Within HSE06+BSE, CsRb₂GaF₆ [P1̄, #2] is found to have a binding energy of the lowest zero-momentum exciton of 1.887 eV, a lowest optically allowed excitonic transition energy of 6.704 eV and a refractive index n at 589 nm with electron-hole interaction of 1.524. Cs₃FBr₂ [P3̄m1, #164] was studied in HSE06+BSE, where its binding energy of the lowest zero-momentum exciton equals 0.888 eV, its lowest optically allowed excitonic transition energy equals 4.663 eV and its refractive index n at 589 nm with electron-hole interaction equals 1.756. Within HSE06+BSE, Na2HCl [P4/mmm] is found to have a binding energy of the lowest zero-momentum exciton of 0.887 eV, a lowest optically allowed excitonic transition energy of 4.090 eV, an absorption edge at α = 10 μm⁻¹ of 3.873 eV, a R(589 nm) of 10.24 % and a n(589 nm) of 1.941. MgSiO3 [R3c] (at 3 GPa) was studied in HSE06+BSE, where its binding energy of the lowest zero-momentum exciton equals 0.579 eV, its lowest optically allowed excitonic transition energy equals 7.215 eV and its refractive index n at 589 nm with electron-hole interaction equals 1.810. In experiments on MgSiO3 (enstatite) at ambient pressure, the refractive index is 1.65 (approximate average index). AlSH [P1, #1] (keeping the GaSH lattice) was studied in G0W0+BSE, where its binding energy of the lowest zero-momentum exciton equals 0.876 eV, its lowest optically allowed excitonic transition energy equals 3.035 eV and its refractive index n at 589 nm with electron-hole interaction equals 2.358. α-magnesium sesquicarbide was studied in HSE06+BSE, where its binding energy of the lowest zero-momentum exciton equals 0.676 eV, its lowest optically allowed excitonic transition energy equals 3.048 eV, its absorption edge at α = 10 μm⁻¹ equals 2.887 eV, its R(589 nm) equals 19.64 % and its n(589 nm) equals 2.592. Within G0W0+BSE, SbGaF₆ [R3̄, #148] is found to have a binding energy of the lowest zero-momentum exciton of 0.928 eV, a lowest optically allowed excitonic transition energy of 5.782 eV and a refractive index n at 589 nm with electron-hole interaction of 1.723. Within G0W0+BSE, carbon diselenide [Pnma, #62] is found to have a binding energy of the lowest zero-momentum exciton of 1.435 eV, a lowest optically allowed excitonic transition energy of 3.117 eV and a refractive index n at 589 nm with electron-hole interaction of 2.138. Within G0W0+BSE, Ba2SnTiO6 [Fm-3m] (-3% uniaxial strain along [110]) is found to have a binding energy of the lowest zero-momentum exciton of 0.740 eV, a lowest optically allowed excitonic transition energy of 4.435 eV and a refractive index n at 589 nm with electron-hole interaction of 2.289. scheelite-type YVO4 [I41/a] (-3% biaxial strain in the (100) plane) was studied in HSE06+BSE, where its binding energy of the lowest zero-momentum exciton equals 0.853 eV, its lowest optically allowed excitonic transition energy equals 3.680 eV and its refractive index n at 589 nm with electron-hole interaction equals 2.305. Experimentally, unstrained YVO4 (zircon type, I41/amd) has a refractive index of 1.98 (at 589 nm, synthetic). Within HSE06+BSE, TlGeGaF₆ [P3, #143] (keeping the TlSnGaF₆ lattice) is found to have a binding energy of the lowest zero-momentum exciton of 1.160 eV, a lowest optically allowed excitonic transition energy of 4.596 eV and a refractive index n at 589 nm with electron-hole interaction of 1.843. Within HSE06+BSE, NbVO5 [P4/nmm] is found to have a binding energy of the lowest zero-momentum exciton of 0.581 eV. CsSnAlF6 [P1] was studied in HSE06+BSE, where its binding energy of the lowest zero-momentum exciton equals 1.475 eV, its lowest optically allowed excitonic transition energy equals 4.598 eV and its refractive index n at 589 nm with electron-hole interaction equals 1.736. CsAuZrF₆ [C2, #5] (keeping the CsInZrF₆ lattice) was studied in HSE06+BSE, where its binding energy of the lowest zero-momentum exciton equals 3.391 eV. Sr₂ScO₃H [I4mm, #107] was studied in HSE06+BSE, where its binding energy of the lowest zero-momentum exciton equals 0.757 eV, its lowest optically allowed excitonic transition energy equals 4.886 eV and its refractive index n at 589 nm with electron-hole interaction equals 2.133. BeCN₂ [I4̄m2, #119] (+4.5% biaxial strain parallel to (001), zero out-of-plane strain) was studied in HSE06+BSE, where its binding energy of the lowest zero-momentum exciton equals 1.144 eV and its refractive index n at 589 nm with electron-hole interaction equals 1.975. Within HSE06+BSE, calcium peroxide [Cmcm, #63] is found to have a binding energy of the lowest zero-momentum exciton of 2.621 eV. Zr₃SiO₈ [I4̄2m, #121] was studied in HSE06+BSE, where its binding energy of the lowest zero-momentum exciton equals 0.736 eV, its lowest optically allowed excitonic transition energy equals 5.385 eV and its refractive index n at 589 nm with electron-hole interaction equals 2.197. CCl₃F₃Si [C2/m, #12] was studied in HSE06+BSE, where its binding energy of the lowest zero-momentum exciton equals 3.134 eV, its lowest optically allowed excitonic transition energy equals 5.202 eV and its refractive index n at 589 nm with electron-hole interaction equals 1.596. Within HSE06+BSE, wolframite-type magnesium tungsten oxide (-1.5% strain applied along the [010] axis) is found to have a binding energy of the lowest zero-momentum exciton of 1.177 eV, a lowest optically allowed excitonic transition energy of 4.030 eV and a refractive index n at 589 nm with electron-hole interaction of 2.197. Experimentally, unstrained MgWO4 (P2/c) has a refractive index of 1.988 (at 633 nm, least principal value, prism coupler). scheelite-type hafnium orthosilicate [I4₁/a, #88] (-2.4% (110) biaxial strain) was studied in HSE06+BSE, where its binding energy of the lowest zero-momentum exciton equals 0.870 eV, its lowest optically allowed excitonic transition energy equals 5.958 eV and its refractive index n at 589 nm with electron-hole interaction equals 2.052. Within HSE06+BSE, wurtzite-derived Mg₂PN₃ (+1.5% strain along [001], no Poisson relaxation) is found to have a binding energy of the lowest zero-momentum exciton of 0.575 eV, a lowest optically allowed excitonic transition energy of 5.246 eV, a R(589 nm) of 12.78 % and a n(589 nm) of 2.113. RbCdYF₆ [P312, #149] (keeping the RbCdBiF₆ lattice) was studied in HSE06+BSE, where its binding energy of the lowest zero-momentum exciton equals 2.134 eV, its lowest optically allowed excitonic transition energy equals 5.017 eV and its refractive index n at 589 nm with electron-hole interaction equals 1.488. Within HSE06+BSE, trirutile magnesium tantalate (+1.5% strain applied along the [110] axis) is found to have a binding energy of the lowest zero-momentum exciton of 0.443 eV and a refractive index n at 589 nm with electron-hole interaction of 2.319. In experiments on unstrained MgTa2O6 (P42/mnm), the refractive index is 2.18 (along c, direct focusing in a polarizing microscope). Within HSE06+BSE, CsRbF₂ [P4/mmm, #123] is found to have a binding energy of the lowest zero-momentum exciton of 1.183 eV, a lowest optically allowed excitonic transition energy of 7.031 eV and a refractive index n at 589 nm with electron-hole interaction of 1.651. Sr₂MgB₂O₆ [C2/m, #12] was studied in HSE06+BSE, where its binding energy of the lowest zero-momentum exciton equals 0.885 eV and its refractive index n at 589 nm with electron-hole interaction equals 1.845. Within G0W0+BSE, arsenic(III) fluoride [Cmcm, #63] is found to have a binding energy of the lowest zero-momentum exciton of 1.211 eV, a lowest optically allowed excitonic transition energy of 6.190 eV and a refractive index n at 589 nm with electron-hole interaction of 1.700. Within HSE06+BSE, cubic barium fluoride (starting from the CaF2 prototype) is found to have a binding energy of the lowest zero-momentum exciton of 1.279 eV, a lowest optically allowed excitonic transition energy of 7.580 eV and a refractive index n at 589 nm with electron-hole interaction of 1.623. In experiments on BaF2 (Fm-3m), the refractive index is 1.458 (at 4000 nm). AlNbO4 [F-43m] (at 2 GPa) was studied in HSE06+BSE (remark: doubtful: the reference from which the result counts may be unsound), where its binding energy of the lowest zero-momentum exciton equals 2.875 eV. mercury(II) chloride [Pnma, #62] was studied in G0W0+BSE, where its binding energy of the lowest zero-momentum exciton equals 0.859 eV and its refractive index n at 589 nm with electron-hole interaction equals 1.940. When it is measured, the refractive index is 1.859 (at 589 nm, 298 K). β-cristobalite silicon dioxide [I4̄2d, #122] was studied in HSE06+BSE, where its binding energy of the lowest zero-momentum exciton equals 1.295 eV and its refractive index n at 589 nm with electron-hole interaction equals 1.524. Experimentally, SiO2 (quartz, P3121) has a refractive index of 1.55 (average index). Experimentally, SiO2 (α-quartz, P3121) has an exciton binding energy of 0.6 eV (single crystal, approximate, absorption edge minus first exciton peak). carbon oxysulfide [R3m, #160] was studied in G0W0+BSE, where its binding energy of the lowest zero-momentum exciton equals 4.196 eV, its lowest optically allowed excitonic transition energy equals 7.616 eV and its refractive index n at 589 nm with electron-hole interaction equals 1.579. In experiments on COS (R3m), the refractive index is 1.574 (film, at 670 nm, 50 K, two-angle laser interferometry).